r²SCAN predicts that CoGeTe (space group No. 61) has an EFG tensor eigenvalue Vzz for Co of -1.35 ×10²¹ V/m², a η of the EFG at Co of 0.89, a Co quadrupolar coupling constant CQ (absolute value) of 13.7 MHz, a maximum cobalt nuclear quadrupole resonance (NQR) frequency of 2.69 MHz, an EFG tensor eigenvalue Vzz for Ge of -20.6 ×10²¹ V/m² and a η of the EFG at Ge of 0.19. r²SCAN predicts that CuAsS2 (space group No. 33) has an electron effective mass m* of 0.72 m₀. r²SCAN predicts that InCoLa3 (space group No. 221) has a distance between the nearest lanthanum and cobalt atoms of 2.65 Å and a distance between the nearest lanthanum and indium atoms of 3.75 Å. r²SCAN gives a-SiO2/largely crystalline HfO2 with a layer of (Li,P)Ox, Li:P = 50:50 (remark: a learned potential made the glass) a change in threshold voltage of -0.717 V, an added thickness of 2.427 Å and an E_form per cation w.r.t. crystalline oxide of -0.972 eV. r2SCAN+rVV10 predicts that a ZrTe2 (0001)/AlInN2 (110) [wurtzite (10-10)] junction has a shortest nearest-neighbour distance across the interface of 2.69 Å and an interface dipole Δ of 0.10 eV. SCAN gives Ti3SiC2 MAX phase an elastic modulus C33 of 381 GPa, an elastic modulus C44 of 159 GPa and an elastic modulus C66 of 150 GPa. r²SCAN predicts that Sc2HfRh3Ge3 (space group Amm2) has a position of the reflectivity dip of 520 nm and a reflectivity at the bottom of the spectral dip of 45 %. r²SCAN predicts that GaTiZr2 (space group No. 123) has an EFG tensor eigenvalue Vzz for Zr of 0.79 ×10²¹ V/m², a η of the EFG at Zr of 0.04, a Zr quadrupolar coupling constant CQ (absolute value) of 3.36 MHz, a maximum zirconium nuclear quadrupole resonance (NQR) frequency of 1.01 MHz, an EFG tensor eigenvalue Vzz for Ti of -0.05 ×10²¹ V/m² and a η of the EFG at Ti of 0.00. r2SCAN with HSE06 band edges gives the crystalline Mo3TaC4/amorphous HfO2 interface, with 4.5 interfacial O atoms per nm² (remark: a learned potential made the glass; doubtful) a Schottky barrier Φp of 3.793 eV. r²SCAN gives Ti2MgC (space group No. 160) a length of lattice vector a of 3.094 Å, a cell length c of 22.39 Å, a mass per unit volume of 3.545 g/cm^3, a ⟨dNN⟩ of 2.354 Å and a shortest interatomic distance of 2.106 Å. r²SCAN predicts that Ba8PtSi2O14 (space group C2/m) has a hole effective mass along the b axis of 4.7 m₀ and a hole effective mass at 24° from [101] of 29 m₀. HSE gives Y4Si3H4Br4F10 (space group P-1) a theoretical bandgap of 3.11 eV. r²SCAN predicts that Al16Pd3Y4 (space group No. 123) has a bulk elastic modulus of 97 GPa. r2SCAN+U+rVV10 gives CuTlRbCl4 (space group No. 11) an EFG tensor eigenvalue Vzz for Rb of -3.17 ×10²¹ V/m², a η of the EFG at Rb of 0.40, a Rb quadrupolar coupling constant CQ (absolute value) of 10.2 MHz, a maximum rubidium nuclear quadrupole resonance (NQR) frequency of 5.25 MHz, an EFG tensor eigenvalue Vzz for Tl of -4.90 ×10²¹ V/m² and a η of the EFG at Tl of 0.80. r²SCAN gives Zn15AgPd4 (space group No. 123) a bulk resistivity times mean free path along the axis where the product is largest of 10.8 ×10⁻¹⁶ Ω m². r²SCAN predicts that InAuNd (space group No. 189) has an average volume per atom of 24.3 Å^3/atom. Experimentally, it has a volume of 23.64 Å³/atom (diffraction). r2SCAN+rVV10 predicts that RuO4 (space group C2/c) (+2% biaxial strain in the (001) plane, other dimensions held) (remark: doubtful) has a hole effective mass mh* harmonically averaged over directions of 2.574 m₀. r²SCAN predicts that Ga3IrHf2 (space group No. 8) (remark: metallic, and in good metals electrons carry most of the heat) has a Pugh's ductility index (B/G) of 2.50, a vl of 4.30 km s⁻¹, a vt of 2.20 km s⁻¹, a Debye-averaged speed of sound of 2.46 km s⁻¹, a Debye temperature of 285 K and a κ_min of 0.73 W/m·K. HSE predicts that Ni2RhNb (space group No. 123) has a wavenumber of the lowest-lying optical phonon at the Brillouin zone centre (negative if imaginary) of 131.4 cm^-1. HSE predicts that HgK2CsF6 (space group No. 14) has a max abs(m) in Hg atomic spheres of 0.36 μB and a max abs(m) in F atomic spheres of 0.17 μB. r²SCAN predicts that MnTlBr3 (space group No. 221) (lattice parameters set to TlMnCl3 values) has a hole effective mass mh* harmonically averaged over directions of 0.728 m₀ and a largest single-site spin moment (m_max) of 4.291 μB. r²SCAN predicts that ZrFeNiAl (space group F-43m) has a DOS at the Fermi level of 0.54 per eV per atom. r2SCAN+SOC gives hole carriers in HgAg2SiTe2Se2 (space group No. 5) (remark: The undoped crystal's own electrons and holes change the coefficient by 10 μV/K or more up to 10¹⁸ per cm³ at 600 K and up to 10¹⁹ at 900 K, and the second set's often at heavier doping and lower temperature too. Those values, of which some even have their sign reversed, hang on the gap, and on giving electrons and holes the same relaxation time. r2SCAN usually makes a gap too narrow. HSE06 gives these bands a gap of 0.88 eV) a maximum power factor divided by relaxation time at room temperature with a Seebeck coefficient magnitude of at least 100 μV/K of 14 ×10¹⁰ W/(m K² s). HSE predicts that Bi2CuKCs4 (space group No. 166) has a theoretical bandgap of 0.62 eV.